First-principles data

RbSeO₂F in Cmc2₁ / DFT (r2SCAN) / average volume per atom 18.4 A^3/atom
Sr2ZnP2 in Pmmn / r2SCAN, averaged at 300 K / avg. m_h* 0.39 m0
cadmium iron oxide in R3m / r2SCAN+U / mass per unit volume 5.77 g cm⁻³ / energy relative to competing phases 75 meV/atom [expt.: CdFe2O4 (cubic spinel, Fd-3m): density 5.898 g/cm³ (ceramic, 298 K, X-ray density)]
monoclinic yttrium oxytungstate / DFT (r2SCAN) / average volume per atom 12.4 A^3/atom [expt.: Y2WO6 (P212121): volume 13.01 Å³/atom (diffraction)]